{"compound": "monoclinic Ba2 F8 Ru1", "space_group": "C2/m", "method": "r2SCAN", "formation energy per atom [eV atom⁻¹]": -3.2}
{"compound": "triclinic Ag1 Br8 Ce1 H2", "space_group": "P-1", "method": "r2SCAN+rVV10", "electron DOS effective mass [mₑ]": 7.4, "effective conduction band density of states (300 K) [cm⁻³]": 5e+20, "splitting between the lowest CB and the next like-spin CB [eV]": 0.58, "hole effective mass mp* [mₑ]": 2.8, "m*_DOS,h [mₑ]": 5.0, "effective density of states in the valence band at 300 K [cm⁻³]": 2.8e+20}
{"compound": "CuHg(SeO3)2", "space_group": "P21/c", "system": "on the r2SCAN structure", "method": "HSE06", "calculated bandgap energy [eV]": 3.9}
{"compound": "C15 LaNi2", "space_group": "Fd-3m", "method": "r2SCAN", "high-frequency edge of the phonon DOS [cm^-1]": 214, "mean phonon frequency [cm^-1]": 129, "Debye temperature ΘD based on the mean phonon frequency ⟨ω⟩ [K]": 248, "largest gap in the vibrational density of states (VDOS) [cm^-1]": 0, "E_ZPE [meV atom⁻¹]": 24.0, "cV(298 K) [J/g·K]": 0.282}
{"compound": "Sr2Sb2O2Se3", "space_group": "C2/m", "method": "HSE06", "calculated bandgap energy [eV]": 1.2, "lab value": "Sr2Sb2O2Se3 (P21/c): optical gap 1.72 eV (at an unstated temperature, by diffuse reflectance, on a powder)"}
{"compound": "orthorhombic As2 Ca1 Pd5", "space_group": "Immm", "method": "r2SCAN", "median phonon energy weighted by contribution to the resistivity at 77 K [meV]": 9.0}
{"compound": "monoclinic Cs1 K1 O3 Sn2", "space_group": "C2", "method": "r2SCAN+rVV10", "calculated minimum direct band gap [eV]": 1.621}
{"compound": "(010)-oriented monoclinic Ag1 La2 Si2 surface", "space_group": "C2/m", "system": "8.9 Å slab", "method": "PBEsol", "vacuum work function [eV]": 3.2}
{"compound": "triclinic O9 Pa1 Sr3 V2", "space_group": "P1", "method": "r2SCAN+U", "spontaneous magnetization [T]": 0.18}
{"compound": "trigonal F6 Na2 Np1", "space_group": "P321", "method": "r2SCAN+U", "mean atomic volume [Å3/atom]": 12}
{"compound": "Ir2O3", "space_group": "Pm", "method": "r2SCAN", "density ρ [g cm⁻³]": 12.93, "energy above the convex hull of competing phases [meV atom⁻¹]": 68, "density of states at the Fermi level [per eV per atom]": 0.54}
{"compound": "Ta2Nb2Cr6CoNi", "space_group": "P2/m", "method": "MACE-MPA-0 (machine-learned potential)", "K0 [GPa]": 206}
{"compound": "(01-15)-oriented rhombohedral N4 Th3 surface", "space_group": "R-3m", "system": "top layer N, then ThN", "method": "r2SCAN", "E_CBM − ESS (lowest unoccupied surface state) [eV]": 0.15, "mean in-plane tensile surface stress [N/m]": 1.6}
{"compound": "Rh3Si7", "space_group": "Im-3m", "method": "r2SCAN", "nearest-neighbour spacing d(Si–Si) [Å]": 2.36, "shortest Rh–Si bond length [Å]": 2.45}
{"compound": "cubic Al4 In3 Sr11", "space_group": "Fm-3m", "method": "r2SCAN", "magnitude of CQ(Al) [MHz]": 5.61, "highest nuclear quadrupole resonance frequency of aluminum [MHz]": 1.68}
{"compound": "Cr(110) on LiYF4(112) (scheelite structure)", "method": "r2SCAN+rVV10", "remark": "this method failed a lab check: a work of adhesion's change between two substrates", "work of separation [J/m^2]": 0.87, "work of adhesion (capped at twice the metal surface energy) [J/m^2]": 0.87, "contact angle [°]": 136}
{"compound": "hexagonal Ge2 Pt1 Y3 Zn3", "space_group": "P-62m", "method": "r2SCAN", "mean net atomic charge of Y from Bader analysis [e]": 1.66, "mean net atomic charge of Pt from Bader analysis [e]": -1.78, "mean net atomic charge of Zn from Bader analysis [e]": 0.02, "mean net atomic charge of Ge from Bader analysis [e]": -1.64}
{"compound": "orthorhombic C1 Na1 Np1 O5", "space_group": "Pmn2₁", "method": "r2SCAN+U", "formation energy per atom [eV atom⁻¹]": -2.5, "lab value": "formation enthalpy -2.443 eV/atom (298.15 K, solution calorimetry in 1.00 M HCl)"}
{"compound": "triclinic Ac2 Co1 O8 Pu1", "space_group": "P-1", "method": "r2SCAN+U", "mh* (14° from b*) [mₑ]": 3.1, "hole mass 6° off the a-axis [mₑ]": 5.4, "hole effective mass at 4° from the normal to the ab plane [mₑ]": 13}
{"compound": "GeS(001)/TbN(100)", "method": "r2SCAN+rVV10 with HSE06 band edges", "remark": "4f levels left out", "valence-band offset (GeS minus TbN) [eV]": 0.26, "conduction-band offset (GeS minus TbN) [eV]": 1.22}
{"compound": "LaIrIn", "space_group": "P-62m", "method": "r2SCAN", "formation energy per atom [eV atom⁻¹]": -0.8}
{"compound": "tetragonal Ga1 In4 La6 Zn1", "space_group": "I4/mmm", "method": "BEEF-vdW", "density of electronic states g(E) within roughly 0.4 eV on either side of the Fermi level [states/eV per atom]": 0.854, "mixing enthalpy with respect to P4/mmm La₃ZnIn₂ and P4/mmm La₃GaIn₂ [meV atom⁻¹]": -5.484}
{"compound": "Cs4GeSb2Cl12", "space_group": "R-3m", "method": "r2SCAN+rVV10", "energy above the ground-state hull [meV atom⁻¹]": 2, "cohesive energy [eV atom⁻¹]": 3.18, "density ρ [g cm⁻³]": 3.56, "E_form (SOC) [eV atom⁻¹]": -1.679}
{"compound": "tetragonal Ba2 Cr2 La1 O8 Ta1", "space_group": "P4/mmm", "method": "r2SCAN+U shifted to the HSE06 gap", "calculated absorption onset relative to the band gap [eV]": 2.01, "lowest photon energy with direct absorption coefficient α_dir ≥ 10 μm⁻¹ [eV]": 3.34, "589 nm absorption coefficient due to k-conserving transitions [per μm]": 0.017, "ideal PCE at 0.5 μm absorber thickness (direct transitions only) [%]": 1.4}